Simulation summary

compound & space group & case & method & remark & result & expt. \\
\hline
CdC2O4 & P21/c & - & DFT-r2SCAN & - & rms displacement along one axis at 0 K (Cd) 0.041 Å; rms displacement along one axis at 0 K (C) 0.054 Å; rms displacement along one axis at 0 K (O) 0.064 Å & - \\
CsSnSe$_{2}$S & P$\bar{1}$ & - & r2SCAN+rVV10 & - & energy above hull 0.0 meV/atom; cohesive energy 3.39 eV/atom; density 4.60 g/cm³; formation energy with spin-orbit coupling -0.847 eV/atom & - \\
Y$_{4}$Ru$_{2}$Zn & R$\bar{3}$m & - & DFT-r2SCAN & - & quadrupole coupling size (Zn) 1.23 MHz; highest NQR line (Zn) 0.368 MHz & - \\
BaSrSiSe4 & P21/m & - & r2SCAN+rVV10 & - & nearest neighbours (Si–Se) 2.26 Å; nearest neighbours (Sr–Se) 3.11 Å; nearest neighbours (Ba–Se) 3.29 Å & - \\
Cs$_{2}$K$_{4}$IBr$_{5}$ & Cmmm & - & PET-OMat-S (machine-learned potential) & - & transverse speed of sound in a polycrystal 1.392 km/s; elastic Debye temperature 129.9 K & - \\
Li6CuB4O10 & P1 & - & DFT-r2SCAN & - & bulk modulus 63 GPa & - \\
NaBi$_{2}$OsO$_{6}$ & R3 & - & r2SCAN shifted to the HSE06 gap & - & calculated onset above band gap 0.16 eV; onset of direct absorption at 10 per μm 2.34 eV; direct absorption at 589 nm 0.00 per μm; efficiency of an ideal solar cell 0.5 μm thick by direct absorption 16.0 % & - \\
C4H6CdO6 & P-1 & - & r2SCAN+rVV10 & - & electrons per atom (filled shells, Cd 4d) 10; band centre from the valence band top (filled shells, Cd 4d) -5.61 eV; electrons per atom (filled shells, H 1s) 0.5; band centre from the valence band top (filled shells, H 1s) -6.02 eV; electrons per atom (filled shells, C 2p) 2.4; band centre from the valence band top (filled shells, C 2p) -4.73 eV & - \\
Ba$_{2}$Mg$_{2}$CuP$_{3}$ & P6$_{3}$/mmc & - & DFT-r2SCAN & - & mean Bader basin volume (Ba) 26.7 Å³; mean Bader basin volume (Mg) 6.7 Å³; mean Bader basin volume (Cu) 17.8 Å³; mean Bader basin volume (P) 36.9 Å³ & - \\
ordered AgInSe$_{1.5}$S$_{0.5}$ & C2 & - & r2SCAN+rVV10 & - & shear modulus 13.0 GPa; Young's modulus 34.9 GPa; Poisson ratio 0.34; density 5.61 g/cm³; hydrostatic bulk modulus 34.0 GPa; universal anisotropy index 1.9 & - \\
tetragonal sodium tetrahydroborate & P4$_{2}$/nmc & Cu interstitial, in the growth that favours it most & r2SCAN with HSE06 band edges & further charges may be stable & formation energy with Fermi level in mid gap 1.71 eV & - \\
metacinnabar (mercuric sulfide) & - & - & QSGW & - & least direct gap by QSGW 0.65 eV & HgS (F-43m): optical gap 0.54 eV (film, absorption edge from transmission and reflection) \\
CsNb$_{4}$Br$_{11}$ & Pmma & substitutional Se impurity at the Br site, site 4j at 0.09 0.5 0.22 & r2SCAN+rVV10 with HSE06 band edges & - & transition level above valence band (+1/0) 0.06 eV; transition level below conduction band (+1/0) 1.03 eV; transition level above valence band (0/-1) 0.89 eV; transition level below conduction band (0/-1) 0.20 eV & - \\
Y$_{3}$InO$_{6}$ & R$\bar{3}$ & (10$\bar{1}$1) facet, outermost layer a half layer of In, subsurface YO & DFT-r2SCAN & - & filled surface states above valence top 1.03 eV; empty surface states below conduction bottom 2.48 eV; tensile surface stress averaged over directions -1.3 N/m & - \\
C24H23BrO3 & P1 & - & r2SCAN+rVV10 & - & bulk over shear modulus 2.85; longitudinal sound speed 3.37 km/s; transverse sound speed 1.65 km/s; mean sound speed 1.85 km/s; Debye temperature 260 K; minimum lattice thermal conductivity 0.83 W/(m K) & - \\
PbPd(BO3)2 & R-3 & - & DFT-r2SCAN & - & electron mass (in the ab plane) 2.4 m_e; electron mass (along c) 4.0 m_e & - \\
ZnNiO$_{2}$ & Pmmm & - & rigid-ion Morse (force field) & - & shear modulus (Hill average) 115.0 GPa; Young's modulus (Hill average) 287.6 GPa; highest zone-centre vibration of the computed cell 732.1 cm⁻¹; Poisson's ratio (Hill average) 0.250; longitudinal speed of sound in a polycrystal 6.974 km/s; transverse speed of sound in a polycrystal 4.025 km/s & - \\
α-krypton difluoride & - & at 4 GPa & r2SCAN+rVV10 & - & mean electron mass 0.89 m_e & - \\
Sn$_{0.125}$Si$_{0.875}$/Sn$_{0.03125}$Ge$_{0.96875}$ heterojunction, coherently strained to (001)-oriented Ge & - & - & HSE06 + spin-orbit coupling & - & electron barrier from the first layer into the second 0.450 eV; calculated second layer's gap 0.614 eV & - \\
Y$_{6}$CP$_{2}$Se$_{3}$ & C2/m & - & DFT-r2SCAN & - & field gradient Vzz (C) -0.47 ×10²¹ V/m²; field gradient's asymmetry (C) 0.07; field gradient Vzz (P) -0.38 ×10²¹ V/m²; field gradient's asymmetry (P) 0.71 & - \\
CsPH$_{2}$Cl$_{8}$ & P$\bar{1}$ & - & r2SCAN+rVV10 & - & energy above hull 24 meV/atom; cohesive energy 2.64 eV/atom; density 2.59 g/cm³ & - \\
TaWS$_{3}$Se & Pm & neutral S-site vacancy (site 2 of 6), 24-atom cell & HSE06+D3(BJ) & - & density of states within about 0.4 eV of the Fermi level 0.247 states/eV per atom & - \\
KBaBiUO7 & Imma & - & DFT-HSE06 & - & volume 16 Å³/atom & - \\
baddeleyite-type NbON & P21/c & - & DFT-r2SCAN & - & bulk over shear modulus 2.11; longitudinal sound speed 8.19 km/s; transverse sound speed 4.42 km/s; mean sound speed 4.93 km/s; Debye temperature 666 K; minimum lattice thermal conductivity 1.9 W/(m K) & - \\
Y4Mg5 & I4/mmm & - & DFT-r2SCAN & - & electrons outside the atoms per formula unit 0.55 & - \\
ordered CsNaSe$_{0.5}$Te$_{0.5}$ & P4mm & - & DFT-PBEsol & - & lowest optical phonon at the zone centre (negative if imaginary) 44.05 cm⁻¹; mean electronic relative permittivity 4.378; long-wavelength refractive index (mean over directions) 2.092; birefringence (extraordinary less ordinary index) -0.021 & - \\
CuIn$_{5}$Te$_{8}$ & C2 & - & r2SCAN+rVV10 & - & elastic constant (C46) 0.0 GPa & - \\
Ti$_{6}$Sn$_{2}$Si & P$\bar{6}$2m & - & DFT-r2SCAN & - & states at the Fermi level per eV per atom of its element (Ti 3d) 0.68; states at the Fermi level per eV per atom of its element (Sn 5s) 0.003; states at the Fermi level per eV per atom of its element (Sn 5p) 0.099; states at the Fermi level per eV per atom of its element (Si 3p) 0.020 & - \\
swedenborgite NaBe$_{4}$SbO$_{7}$ & - & - & DFT-r2SCAN & - & distance to the next valence band 0.01 eV & - \\
CrWO$_{4}$ & Pc & - & r2SCAN+U & - & energy of formation -2.2 eV/atom & - \\
Ba3SrB24 & P4/mmm & - & DFT-r2SCAN & - & elastic constant (C11) 406 GPa; elastic constant (C12) 23.4 GPa; elastic constant (C13) 23.8 GPa; elastic constant (C33) 405 GPa; elastic constant (C44) 104 GPa; elastic constant (C66) 107 GPa & - \\
YTaN$_{2}$O & P4mm & at 10 GPa & HLE17 & - & mean electron mass 0.25 m_e & - \\